First-principles data

crystal & space group & case & measured & functional & remark & result \\
\hline
CaAgScS3 & P21/m & Ca vacancy, in the growth that favours it most & - & r2SCAN with HSE06 band edges & further charges may be stable & defect formation energy ΔH$_D$,q (q = +2, E$_F$ = E$_V$) 0.95 eV; defect formation energy ΔH$_D$,q (q = +1, E$_F$ = E$_V$) 1.50 eV; defect formation energy ΔH$_D$,q (q = 0, E$_F$ = E$_V$) 1.11 eV; defect formation energy ΔH$_D$,q (q = -2, E$_F$ = E$_V$) 1.44 eV \\
hcp yttrium & P6$_3$/mmc, hexagonal & - & bulk modulus 41.2 GPa (CRC Handbook value) & r2SCAN & - & bulk modulus 41 GPa \\
BaSrCa2Au & P4/mmm & - & - & r2SCAN & - & average Ba Bader charge 0.85 e; average Sr Bader charge 0.10 e; average Ca Bader charge 0.86 e; average Au Bader charge -2.66 e \\
BaSr$_2$TeSe$_2$ & Cc, monoclinic & - & - & PBEsol & - & orientationally averaged effective hole mass (harmonic average) 0.401 m0 \\
Cs$_4$PbCl$_6$ & R$\bar{3}$c, rhombohedral & hole carriers & - & r2SCAN + spin-orbit coupling & The holes are so heavy that they may hop rather than move in bands, which the calculation assumes & peak τ-scaled power factor σS²/τ at 300 K 5.6 ×10¹⁰ W/(m K² s); peak τ-scaled power factor σS²/τ at 600 K 4.8 ×10¹⁰ W/(m K² s); peak τ-scaled power factor σS²/τ at 900 K 3.8 ×10¹⁰ W/(m K² s) \\
WO2 & Fm-3m & - & - & HSE06+D3(BJ) & - & calculated energy band gap 0.00 eV \\
C$_5$H$_5$Cs (cesium cyclopentadienide) & Pnma, orthorhombic & - & - & r2SCAN+rVV10 & - & E$_f$ -0.14 eV atom⁻¹ \\
NiIrSb & P63/mmc & (21-30) surface, no spin & - & r2SCAN & perhaps lowered by a distortion & surface energy per unit area 0.63 J/m² \\
Mg2RuSn & P63/mmc & - & - & r2SCAN & - & ε$_1$ at 633 nm -2.4; absorptive part ε$_2$ of the complex permittivity for 633 nm light 10 \\
Zr$_5$VAu$_2$ & P$\bar{4}$m2, tetragonal & - & - & PBEsol & not the ground state & bulk modulus 136 GPa \\
AgHS & Aem2, orthorhombic & -0.75% (100) biaxial strain & - & LDA & doubtful: it relaxed to a cell whose proportions differ from the given one's by over 8% & lowest ω$_{opt}$(Γ) (< 0 if imaginary) 52.96 1/cm \\
Be$_3$CdS$_4$ & P$\bar{4}$3m, cubic & - & - & PET-OMat-S (machine-learned potential) & - & isotropic average of the lattice thermal conductivity tensor at 300 K 14.93 W/m·K; mean phonon thermal conductivity κ$_{ph}$ at 300 K, excluding phonon-isotope scattering 15.39 W/m·K \\